{"formula": "SrRuO₃ (SRO)", "sg": "No. 11", "xc": "r²SCAN", "G [GPa]": 61.4, "Young modulus [GPa]": 160, "Poisson's ratio": 0.30, "mass per unit volume [g cm⁻³]": 6.01, "bulk modulus [GPa]": 131, "universal anisotropy index (5G_V/GR + KV/KR − 6)": 1.2, "experiment": "SrRuO3 (Pnma): shear modulus = 60.1 GPa (sound velocities), Young's modulus = 161 GPa (sound velocities), Poisson's ratio = 0.343 (polycrystal, 97% dense, ultrasonic pulse-echo); SrRuO3 (orthorhombic perovskite, Pnma): bulk modulus = 192 GPa (powder, 300 K, high-pressure XRD equation of state); SrRuO3 (orthorhombic, Pnma): density = 6.484 g/cm³"}
{"formula": "YIrPtGe₂", "sg": "No. 129", "xc": "r²SCAN", "G [GPa]": 51.7, "Young modulus [GPa]": 140, "Poisson's ratio": 0.35, "mass per unit volume [g cm⁻³]": 11.5, "bulk modulus [GPa]": 160, "universal anisotropy index (5G_V/GR + KV/KR − 6)": 0.41}
{"formula": "HfZrTiNi₂Pd₂As₄", "sg": "No. 6", "xc": "r²SCAN", "G [GPa]": 65.2, "Young modulus [GPa]": 170, "Poisson's ratio": 0.30, "mass per unit volume [g cm⁻³]": 8.67, "bulk modulus [GPa]": 141, "universal anisotropy index (5G_V/GR + KV/KR − 6)": 0.12}
{"formula": "LaMgAu2Zn", "sg": "I-4m2", "xc": "r²SCAN", "G [GPa]": 21.3, "Young modulus [GPa]": 58.8, "Poisson's ratio": 0.38, "mass per unit volume [g cm⁻³]": 9.50, "bulk modulus [GPa]": 81.7, "universal anisotropy index (5G_V/GR + KV/KR − 6)": 0.81}
{"formula": "Ta₄W₃Sn", "sg": "No. 229", "xc": "r2SCAN+rVV10", "G [GPa]": 107, "Young modulus [GPa]": 280}
{"formula": "CaAgScTe₃", "sg": "No. 11", "xc": "r2SCAN+rVV10", "G [GPa]": 19.1, "Young modulus [GPa]": 50.2, "Poisson's ratio": 0.31, "mass per unit volume [g cm⁻³]": 5.76, "bulk modulus [GPa]": 43.7, "universal anisotropy index (5G_V/GR + KV/KR − 6)": 2.1}
{"formula": "ZrV8W3", "sg": "P3m1", "xc": "r²SCAN", "G [GPa]": 78.3, "Young modulus [GPa]": 210, "Poisson's ratio": 0.34, "mass per unit volume [g cm⁻³]": 9.93, "bulk modulus [GPa]": 218, "universal anisotropy index (5G_V/GR + KV/KR − 6)": 0.07}
{"formula": "CuGeF6", "sg": "P21/c", "xc": "r²SCAN", "G [GPa]": 30.7, "Young modulus [GPa]": 76.3, "Poisson's ratio": 0.24, "mass per unit volume [g cm⁻³]": 4.56, "bulk modulus [GPa]": 46.9, "universal anisotropy index (5G_V/GR + KV/KR − 6)": 0.74}
{"formula": "GdBN₂", "sg": "No. 167", "xc": "r²SCAN", "G [GPa]": 78, "Young modulus [GPa]": 203}
{"formula": "BaTbMn2O5", "sg": "P4/nmm", "xc": "r2SCAN+U", "G [GPa]": 73.5, "Young modulus [GPa]": 186, "Poisson's ratio": 0.26, "mass per unit volume [g cm⁻³]": 6.83, "bulk modulus [GPa]": 124, "universal anisotropy index (5G_V/GR + KV/KR − 6)": 0.69}
{"formula": "ordered ScAs₀.₂P₀.₈", "sg": "No. 87", "xc": "r²SCAN", "G [GPa]": 67.4, "Young modulus [GPa]": 165, "Poisson's ratio": 0.23, "mass per unit volume [g cm⁻³]": 3.67, "bulk modulus [GPa]": 100, "universal anisotropy index (5G_V/GR + KV/KR − 6)": 0.32}
{"formula": "CaMg9Pd3", "sg": "C2/m", "xc": "r²SCAN", "G [GPa]": 25.4, "Young modulus [GPa]": 66.4, "Poisson's ratio": 0.31, "mass per unit volume [g cm⁻³]": 3.64, "bulk modulus [GPa]": 56.7, "universal anisotropy index (5G_V/GR + KV/KR − 6)": 1.3}
{"formula": "BaSiP2", "sg": "I-42d", "xc": "r2SCAN+rVV10", "G [GPa]": 33, "Young modulus [GPa]": 83}
{"formula": "Hf3NbZn12", "sg": "P4/mmm", "xc": "r²SCAN", "G [GPa]": 48.8, "Young modulus [GPa]": 129, "Poisson's ratio": 0.32, "mass per unit volume [g cm⁻³]": 9.35, "bulk modulus [GPa]": 118, "universal anisotropy index (5G_V/GR + KV/KR − 6)": 2.9}
{"formula": "Ti₄Zn₃Al", "sg": "No. 47", "xc": "r²SCAN", "G [GPa]": 68, "Young modulus [GPa]": 170}
{"formula": "La₄Mg₇Ge₆", "sg": "No. 12", "xc": "r²SCAN", "G [GPa]": 45.1, "Young modulus [GPa]": 109, "Poisson's ratio": 0.20, "mass per unit volume [g cm⁻³]": 4.76, "bulk modulus [GPa]": 60.9, "universal anisotropy index (5G_V/GR + KV/KR − 6)": 0.18}
{"formula": "Zn₃Te₂Se", "sg": "No. 9", "xc": "r²SCAN", "G [GPa]": 27, "Young modulus [GPa]": 69}
{"formula": "Ba₇LaMnNb₁₅O₄₈", "sg": "No. 1", "xc": "r²SCAN", "G [GPa]": 49, "Young modulus [GPa]": 127}
{"formula": "Ni2Pd3", "sg": "C2/c", "xc": "r²SCAN", "G [GPa]": 57}
{"formula": "RbY2ThSb2Te2", "sg": "R-3m", "xc": "r2SCAN+rVV10", "G [GPa]": 27, "Young modulus [GPa]": 67}
{"formula": "Nb₃V₃Ir₂", "sg": "No. 155", "xc": "r²SCAN", "G [GPa]": 116, "Young modulus [GPa]": 299, "Poisson's ratio": 0.29, "mass per unit volume [g cm⁻³]": 11.1, "bulk modulus [GPa]": 241, "universal anisotropy index (5G_V/GR + KV/KR − 6)": 0.33}
{"formula": "Th₂Al", "sg": "No. 140", "xc": "r²SCAN", "G [GPa]": 28.3, "Young modulus [GPa]": 74.7, "Poisson's ratio": 0.32, "mass per unit volume [g cm⁻³]": 9.63, "bulk modulus [GPa]": 69.3, "universal anisotropy index (5G_V/GR + KV/KR − 6)": 1.8, "experiment": "density = 9.67 g/cm³ (tetragonal, theoretical density)"}
{"formula": "BaCuO2", "sg": "P63/mmc", "xc": "r²SCAN", "G [GPa]": 12.5, "Young modulus [GPa]": 34.9, "Poisson's ratio": 0.39, "mass per unit volume [g cm⁻³]": 4.41, "bulk modulus [GPa]": 50.5, "universal anisotropy index (5G_V/GR + KV/KR − 6)": 1.2, "experiment": "BaCuO2 (Im-3m): bulk modulus = 114 GPa"}
{"formula": "CaMg₂Au₃", "sg": "No. 123", "xc": "r²SCAN", "G [GPa]": 31.5, "Young modulus [GPa]": 83.2, "Poisson's ratio": 0.32, "mass per unit volume [g cm⁻³]": 9.67, "bulk modulus [GPa]": 76.0, "universal anisotropy index (5G_V/GR + KV/KR − 6)": 0.65}